DFT results

fluorite CaF<sub>2</sub> | r2SCANh | theoretical energy band gap 9.1 eV; vs expt.: band gap 12.0 eV (298 K)
Sr3Sn2O7 [I4/mmm] | RPBE | theoretical energy band gap 2.2 eV
Tl<sub>2</sub>SnTe<sub>2</sub> [P-1, no. 2], spin polarization neglected | r2SCAN+rVV10 | theoretical energy band gap 0.6 eV
A15-type V<sub>3</sub>Ge, constrained to the V<sub>3</sub>Si lattice | DFT-PBEsol | theoretical energy band gap 0.0 eV; vs expt.: unstrained V3Ge (Pm-3n): band gap 0 eV (a metal, no gap)
CsAgTe [Cmce, no. 64] | r2SCAN+rVV10 | theoretical energy band gap 1.1 eV
BiGeVO<sub>6</sub> [P312, no. 149] | r2SCAN+rVV10 | theoretical energy band gap 0.8 eV
K<sub>4</sub>NaAlS<sub>4</sub> [I222, no. 23] | DFT-HSE06 | theoretical energy band gap 3.7 eV
In [I4/mmm], at 1 GPa | PW91 | theoretical energy band gap 0.0 eV; vs expt.: In (I4/mmm) at ambient pressure: band gap 0 eV (a metal, no gap)
cubic BiF<sub>3</sub> | DFT-HSE06 | theoretical energy band gap 5.9 eV
calcite (CaCO<sub>3</sub>) | DFT-r2SCAN | theoretical energy band gap 5.7 eV
NaZrMnH<sub>6</sub> [P3m1, no. 156] | DD-r2SCANH with spin-orbit coupling | theoretical energy band gap 2.3 eV
Li<sub>2</sub>B<sub>2</sub>Se<sub>5</sub> [C2/c, no. 15] | DFT-HSE06 | theoretical energy band gap 2.5 eV
SrGaSiH [P3m1, no. 156], constrained to the BaGaSiH lattice | PBEsol+D3 | theoretical energy band gap 0.3 eV
(HF)<sub>3</sub>(NF<sub>3</sub>) [P2<sub>1</sub>, no. 4] | DFT-HSE06 | theoretical energy band gap 9.3 eV
Ga<sub>3</sub>AlP<sub>4</sub> [I-42m, no. 121], constrained to the Ga<sub>3</sub>AlAs<sub>4</sub> lattice | DFT-PBEsol | theoretical energy band gap 1.2 eV
Ta9Ni2Os2C7 [I4/mmm] | DFT-r2SCAN | theoretical energy band gap 0.0 eV
ZnSiN<sub>2</sub> [P3m1, no. 156] | HSE06@PBE | theoretical energy band gap 2.2 eV
Sr<sub>3</sub>SnSe<sub>4</sub> [R3m, no. 160] | r2SCAN+rVV10 | theoretical energy band gap 1.0 eV
HgCdO<sub>2</sub> [Cmcm, no. 63] | DFT-HSE06 | theoretical energy band gap 1.7 eV
MgGeN<sub>2</sub> [P3m1, no. 156], (0001) biaxial strain, ε = +0.8% | WC (remark: doubtful: the gap is so narrow that the bands may be crossed or inverted) | theoretical energy band gap 0.0 eV; vs expt.: MgGeN2 (Pna21): band gap 4.28 eV (film, optical transmittance)
NaBaAs [P-62m] | r2SCAN+rVV10 | theoretical energy band gap 1.2 eV
LiNO3 [R-3c], +2.4% biaxial strain in the (0001) plane, other dimensions held | PBE+D4 | theoretical energy band gap 3.0 eV
CaSiS<sub>3</sub> [Cmce, no. 64] | r2SCAN+rVV10 | theoretical energy band gap 3.2 eV
Mg(IO<sub>3</sub>)<sub>2</sub> [P2<sub>1</sub>, no. 4] | PBE0 | theoretical energy band gap 5.9 eV
MgZnPI [Pc], 2 + 2 superlattice | PBE0@PBE | theoretical energy band gap 2.5 eV
Rb<sub>2</sub>Pt<sub>3</sub>Te<sub>4</sub> [Fmmm, no. 69] | DFT-HSE06 | theoretical energy band gap 1.4 eV
Bi<sub>4</sub>S<sub>3</sub>Te<sub>3</sub> [C2/m, no. 12], sheet, 1 layer thick | DFT-HSE06 | theoretical energy band gap 1.0 eV; vs expt.: bulk Bi2Te1.5S1.5 (alloy, R-3m): band gap 0.2 eV (ARPES at 10-80 K)
AlB2-type LuB2 [P6/mmm] | DFT-PBE | theoretical energy band gap 0.0 eV
K<sub>4</sub>BaV<sub>2</sub>S<sub>8</sub> [Ibam, no. 72] | DFT-HSE06 | theoretical energy band gap 2.5 eV
Hf2SnSiO8 [I-4m2], +1% biaxial strain in the (001) plane | DFT-PBEsol | theoretical energy band gap 3.5 eV
BaRh3In2 [P6/mmm], no spin | DFT-r2SCAN | theoretical energy band gap 0.0 eV
SrTiO<sub>3</sub> [P4mm, no. 99] | GW (G₀W₀@PBE) | theoretical energy band gap 3.4 eV; vs expt.: SrTiO3 (Pm-3m): band gap 3.2 eV (bulk)